hexagonal ZrCuAg in P-6m2 was studied in r²SCAN, where its volume per atom equals 16.9 Å3/atom.
triclinic C13H12Cl2FeN3O3 in P-1 was studied in r²SCAN+rVV10, where its volume per atom equals 10.5 Å3/atom.
monoclinic AuAsTe4 in C2/m was studied in r²SCAN, where its volume per atom equals 27.0 Å3/atom.
rhombohedral Ba2AuAl in R3m was studied in r²SCAN+rVV10, where its volume per atom equals 40.0 Å3/atom.
orthorhombic Ba4Pt3Au in Pmm2 was studied in r²SCAN, where its volume per atom equals 30.5 Å3/atom.
AlB2-type MgB2 was studied in SCAN, where its volume per atom equals 9.5 Å3/atom. Experimentally, MgB2 (P6/mmm) has a volume of 9.68 Å³/atom (diffraction).
Within r²SCAN+U, monoclinic LiNi2P3O10 in P21/m is found to have a volume per atom of 10.6 Å3/atom. Experiment gives it a volume of 10.55 Å³/atom (298 K, diffraction).
rock-salt CdS in Fm-3m (+2% (001) biaxial strain) was studied in SCAN+rVV10, where its volume per atom equals 20.6 Å3/atom. Measurements on unstrained CdS (F-43m) find a volume of 24.81 Å³/atom (diffraction).
rhombohedral Ta6Fe7 in R-3m was studied in r²SCAN, where its volume per atom equals 14.3 Å3/atom.
Ba5Rh2Ag in I4/mcm was studied in r²SCAN, where its volume per atom equals 35.4 Å3/atom.
Within r²SCAN, Ta3Cu in Cmmm is found to have a volume per atom of 16.5 Å3/atom.
chalcopyrite CuGaS2 was studied in vdW-DF-cx, where its volume per atom equals 18.5 Å3/atom. As measured, it has a volume of 18.72 Å³/atom (diffraction).